{"formula": "C₂N₂Se₃", "sg": "Pnma, #62", "xc": "r²SCAN+D3(BJ)", "volume [Å³/atom]": 21.1, "experiment": "volume = 21.99 Å³/atom (diffraction)"}
{"formula": "Li6HgSn", "sg": "R-3m", "xc": "DFT-r2SCAN", "mean Bader charge (Li) [e]": 0.85, "mean Bader charge (Hg) [e]": -2.22, "mean Bader charge (Sn) [e]": -2.86}
{"formula": "C₁₆H₈F₆O₂", "sg": "P2₁/c, #14", "xc": "r²SCAN+rVV10", "field gradient Vzz (O) [×10²¹ V/m²]": 14.7, "field gradient's asymmetry (O)": 0.86, "quadrupole coupling size (O) [MHz]": 9.12, "highest NQR line (O) [MHz]": 2.47}
{"formula": "Co₃Al₂Si", "sg": "P3̄m1, #164", "xc": "DFT-r2SCAN", "volume [Å³/atom]": 11.0}
{"formula": "ordered Hf₀.₅Ti₀.₅S₂", "sg": "P2/m, #10", "case": "conduction electrons", "xc": "r²SCAN + SOC", "remark": "The undoped crystal's own electrons and holes change the coefficient by 10 μV/K or more up to 10¹⁹ per cm³ at 600 K and up to 10²⁰ at 900 K, and the second set's often at heavier doping and lower temperature too. Those values, of which some even have their sign reversed, hang on the gap, and on giving electrons and holes the same relaxation time. r2SCAN usually makes a gap too narrow. HSE06 gives these bands a gap of 1.08 eV", "Seebeck coefficient at 900 K (doping 1e+18 per cm³) [μV/K]": 64, "Seebeck coefficient at 900 K (doping 1e+19 per cm³) [μV/K]": -96, "Seebeck coefficient at 900 K (doping 1e+20 per cm³) [μV/K]": -343, "Seebeck coefficient at 900 K (doping 1e+21 per cm³) [μV/K]": -182}
{"formula": "Mg2Rh5B2As", "sg": "P4/mbm", "xc": "DFT-r2SCAN", "interband ε2 (3 eV)": 15, "interband ε2 (5 eV)": 6.8}
{"formula": "BiCu₂VO₆", "sg": "P1̄, #2", "xc": "r²SCAN+U", "electrons per atom (filled shells, V 3d)": 2.9, "band centre from the valence band top (filled shells, V 3d) [eV]": -3.45, "electrons per atom (filled shells, O 2p)": 5.0, "band centre from the valence band top (filled shells, O 2p) [eV]": -2.81}
{"formula": "TlIn₂WF₈", "sg": "C2/m, #12", "xc": "r²SCAN+U", "sizes of spin moments (with spin-orbit coupling, W) [μB]": 0.91}
{"formula": "La₂NiPtO₆", "sg": "P2₁/c, #14", "xc": "r²SCAN+U", "formation energy [eV/atom]": -2.46}
{"formula": "C24H24N4O4Si", "sg": "P-1", "xc": "r²SCAN+rVV10", "volume [Å³/atom]": 9.4}
{"formula": "CaLaBiTe", "sg": "R3m, #160", "case": "holes in the valence band", "xc": "HSE06 + SOC", "highest power factor over relaxation time (with a coefficient of at least 100 microvolt per K, 300 K) [×10¹⁰ W/(m K² s)]": 2.6}
{"formula": "Y₆Ge₂AsS₃", "sg": "C2/m, #12", "xc": "DFT-r2SCAN", "band centre from the Fermi level (filled shells, As 4s) [eV]": -11.16, "electrons per atom (filled shells, As 4p)": 4.0, "band centre from the Fermi level (filled shells, As 4p) [eV]": -3.01, "electrons per atom (filled shells, S 3p)": 4.7, "band centre from the Fermi level (filled shells, S 3p) [eV]": -4.84}
{"formula": "C₁₆H₁₅CdClN₂O₂S", "sg": "P1̄, #2", "xc": "r²SCAN+rVV10", "calculated least direct gap [eV]": 2.00}
{"formula": "FeCoP", "sg": "P6̄2m, #189", "xc": "DFT-r2SCAN", "unscreened plasma energy of free electrons [eV]": 1.80, "least unscreened plasma energy over polarisations [eV]": 1.43, "lowest plasmon [eV]": 23.84, "plasmonic quality −ε1/ε2 at 633 nm": 0.01, "sunlight absorbed by an opaque piece [%]": 44, "daylight through a 10 nm film [%]": 21}
{"formula": "hafnia", "sg": "Pca2₁, #29", "case": "nearest-neighbor V_Hf–Si_Hf pair", "xc": "DFT-r2SCAN", "remark": "the host may rearrange around Si_Hf–v_Hf(-2)", "metastable transition level above valence band (-1/-2) [eV]": 0.99, "metastable transition level above valence band (-2/-3) [eV]": 1.19}
{"formula": "RhPt₂Bi₄", "sg": "C2/m, #12", "xc": "DFT-r2SCAN", "permittivity at 633 nm (ε1)": -7.3, "permittivity at 633 nm (ε2)": 20}
{"formula": "Mg₃TaO₂N₂", "sg": "R3̄m, #166", "xc": "DFT-r2SCAN", "width of the clear window above the lowest plasmon [eV]": 0.81, "width of the hyperbolic range of photon energy [eV]": 1.65, "chroma C*": 40, "lightness L*": 38, "redness a*": 37, "yellowness b*": -15}
{"formula": "yttrium monocarbide", "sg": "I4̄2d, #122", "xc": "r²SCAN+rVV10", "density [g/cm³]": 5.24, "energy above competing phases [meV/atom]": 116, "cohesive energy [eV/atom]": 6.39, "states at Fermi level [per eV per atom]": 0.27}
{"formula": "Ca₅Si₂N₆", "sg": "C2/m, #12", "case": "Hᵢ", "xc": "DFT-HSE06", "transition level above valence band (+1/-1) [eV]": 2.06, "transition level below conduction band (+1/-1) [eV]": 1.66}
{"formula": "CsSbPo₂", "sg": "P2₁/c, #14", "case": "V_Po, site 4e at 0.14 0.76 0.54, in the growth that favours it most", "xc": "r²SCAN+rVV10 with HSE06 band edges", "formation energy with Fermi level at valence band top (charge +2) [eV]": 0.02}
{"formula": "HfTa₂AlC₂", "sg": "P6₃/mmc, #194", "xc": "DFT-PBEsol", "bulk modulus [GPa]": 215}
{"formula": "Cu8In", "sg": "I4/mmm", "case": "(100) surface, 11.6 Å film", "xc": "PET-OMat-S (machine-learned potential)", "surface energy [J/m2]": 1.51}
{"formula": "Na₂Mg₂SbAs", "sg": "P4/nmm, #129", "case": "2 + 2 superlattice", "xc": "r²SCAN+rVV10", "volume [Å³/atom]": 24.8}
{"formula": "Cs₄CaMg₃F₁₂", "sg": "R3̄m, #166", "xc": "r²SCAN shifted to the HSE06 gap", "refractive index at 589 nm (across c)": 1.50, "refractive index at 589 nm (along c)": 1.49}
{"formula": "CsGdZnTe₃", "sg": "Cmcm, #63", "xc": "r²SCAN+rVV10 and PBEsol", "highest polar longitudinal frequency [cm-1]": 194}
{"formula": "cubic BaFeO₃", "xc": "r²SCAN+U", "volume [Å³/atom]": 12.4, "experiment": "BaFeO3 (R3m): volume = 13.08 Å³/atom (293 K, diffraction)"}
{"formula": "CuMn₂O₆", "sg": "P3̄1m, #162", "xc": "r²SCAN+U+rVV10", "distance to the next valence band of its spin [eV]": 0.44}
{"formula": "Pt₃Ni₃PdSi₂", "sg": "I4̄m2, #119", "case": "at 6 GPa", "xc": "SevenNet-0 (machine-learned potential)", "volume [Å³/atom]": 14.6}
{"formula": "Rb₂MnI₂Cl₄", "sg": "I4/mmm, #139", "xc": "r²SCAN + SOC", "spin magnetisation [T]": 0.13}
{"formula": "HfGeTe", "sg": "P4/nmm", "xc": "DFT-PBEsol", "density [g/cm³]": 10.12, "energy above competing phases [meV/atom]": -55, "states at Fermi level [per eV per atom]": 0.16, "experiment": "density = 9.88 g/cm³ (tetragonal, X-ray density)"}
{"formula": "rubidium selenate", "sg": "Pnma, #62", "xc": "DFT-r2SCAN", "bulk modulus [GPa]": 27}
{"formula": "Ti3MoSi2", "sg": "P-3m1", "case": "on the lattice of Ti3MoAl2", "xc": "DFT-r2SCAN", "mean distance to the nearest neighbour [Å]": 2.652, "mean distance from the Si site to its 14 nearest neighbours [Å]": 2.989}